Computed values

formula, symmetry, case, functional, computed VBM–CBM gap [eV], experiment
NaBaGaS₃, Pnma, -, DFT-HSE06, 3.56, -
LiRhPdSi, F4̄3m, -, DFT-HSE06, 0.00, -
Ti₂GaZn₃, R3̄m, -, DFT-HSE06, 0.00, -
AlVTe₂O₈, P2₁/c, on the r2SCAN+rVV10 structure, DD-RSH-CAM with spin-orbit coupling, 5.10, band gap 2.9 eV (UV-vis diffuse reflectance)
C₁₈H₁₃AuFP, P1̄, -, r2SCAN+rVV10, 3.09, -
monoclinic La₂NiMnO₆, -, -, DFT-HSE06, 2.69, band gap 1.4 eV
FrRb₅Zn₂O₅, Cm, -, DFT-HSE06, 2.85, -
RuPt₆Zn, P4/mmm, -, DFT-r2SCAN, 0.00, -
Ag2SiO3, P212121, -, DD-r2SCANH with spin-orbit coupling, 2.85, -
Cs2LiH3, Cmcm, -, DFT-HSE06, 4.02, -
Ga5AlP3As3, P3m1, -, DFT (LDA), 0.80, -
BaTiN₂, I4̄2d, at 5 GPa, TASK, 2.76, -
RhAsS, P2₁3, -, rev-vdW-DF2, 1.20, RhAsS (phase not stated): band gap 1.2 eV
Ca2STe, R-3m, -, DFT-HSE06, 2.19, -
AgAu₄Ga, Imma, -, DFT-HSE06, 0.00, -
Hf₂RuAu₆, C2/m, -, DFT-r2SCAN, 0.00, -
WRu₈, I4/mmm, +1.5% shear strain between [001] and [110], DFT-HSE06, 0.00, -
ZrS2I2, P-1, +0.5% biaxial strain in the (001) plane, ωB97X, 6.79, -
K₂HOCl, P2₁/m, -, r2SCAN+D3(BJ), 4.50, -
C₁₄H₁₆Ag₂N₆O₈, P1̄, at 4 GPa, MS1, 2.65, -
GaTiF₆, P1̄, -, DFT-HSE06, 3.25, -
GaAsSeS₃, P1, -, DFT-HSE06, 2.29, -
RbMg₄P₂As, P4/mmm, -, DFT-HSE06, 1.80, -
Tl₄SbPBi₂, I4̄, on the lattice of In4SbPBi2, DFT-HSE06, 0.00, -